Calculated properties

Sn5Te4Se (space group I4/mmm) by r2SCAN+rVV10 → mean atomic volume 30.8 Å³/atom
V4Cr3 (space group #166) by r2SCAN → mean atomic volume 12.6 Å³/atom
FeAgSb6 (space group C2/m) by r2SCAN+rVV10 → mean atomic volume 25.7 Å³/atom
PdTeSe (space group #156) by SCAN → mean atomic volume 21.8 Å³/atom
La3Mg3Ir (space group #227) by r2SCAN → mean atomic volume 30.1 Å³/atom
TiSn (space group #62) by r2SCAN → mean atomic volume 20.2 Å³/atom
C10H12N2O4S (space group #2) by r2SCAN+rVV10 → mean atomic volume 9.3 Å³/atom
ordered Co2FeSi0.25Ge0.75 (space group #221) by PBEsol → mean atomic volume 11.1 Å³/atom
ZrV4Mo (space group #216) by GAM → mean atomic volume 15.5 Å³/atom
YZrF6 (space group #225), +1.5% uniaxial strain parallel to [110] by PET-OMAD-S (machine-learned potential) → mean atomic volume 19.5 Å³/atom
C12H17IO3 (space group P21) by r2SCAN+rVV10 → mean atomic volume 9.6 Å³/atom
Hf6IrN (space group #2) by r2SCAN → mean atomic volume 18.6 Å³/atom
barium dititanate (BaTi2O5) (space group #5) by r2SCAN → mean atomic volume 12.8 Å³/atom [measured: volume 12.70 Å³/atom (293 K, diffraction)]
LiC (space group #71) by WC → mean atomic volume 11.7 Å³/atom [measured: volume 11.99 Å³/atom (diffraction)]
AgCuIn (space group #187), pressure: 9 GPa by PBEsol → mean atomic volume 15.5 Å³/atom
ordered Sn0.5Ge0.5O2 (space group #65) by rigid-ion Morse (force field) → mean atomic volume 10.6 Å³/atom
Ru2Hf2C3 (space group #12) by r2SCAN → mean atomic volume 12.4 Å³/atom
Re2N (space group P63/mmc), no spin by r2SCAN → mean atomic volume 11.4 Å³/atom
ZrTi2Ru3 (space group #123) by PBEsol → mean atomic volume 15.1 Å³/atom
Sc2AlSi2 (space group #71) by r2SCAN → mean atomic volume 17.5 Å³/atom
La4SbAs2Te (space group P2/m) by r2SCAN → mean atomic volume 32.1 Å³/atom
calcium metatantalate (CaTa2O6) (space group #123) by revTPSS → mean atomic volume 13.6 Å³/atom [measured: CaTa2O6 (Pnma): volume 12.41 Å³/atom (diffraction)]
A15 trivanadium silicide (space group #223) by r2SCAN → mean atomic volume 12.8 Å³/atom [measured: volume 13.15 Å³/atom (diffraction)]
Ba3Ag8 (space group #187) by r2SCAN+rVV10 → mean atomic volume 27.3 Å³/atom
rhombohedral BTO, biaxial ε∥ = +0.8%, (0001) plane by r2SCAN+rVV10 → mean atomic volume 13.0 Å³/atom [measured: unstrained BaTiO3 (R3m): volume 12.84 Å³/atom (diffraction)]
AgGa0.367In0.633O2 (space group #166), random-alloy phase by r2SCAN → mean atomic volume 13.7 Å³/atom
Nb8Rh (space group I4/mmm) by r2SCAN → mean atomic volume 17.4 Å³/atom
KLi8Ba15Sc8Si16 (space group #1) by r2SCAN+rVV10 → mean atomic volume 28.4 Å³/atom
Cr2Fe5Ni (space group #139) by PET-OMat-S (machine-learned potential) → mean atomic volume 11.1 Å³/atom
alpha-zinc orthovanadate by r2SCAN+rVV10 → mean atomic volume 10.9 Å³/atom
Y2Si4CN6 (space group #14) by r2SCAN → mean atomic volume 11.7 Å³/atom
Mn3Fe2Co2 (space group #160) by MEAM (force field) → mean atomic volume 11.7 Å³/atom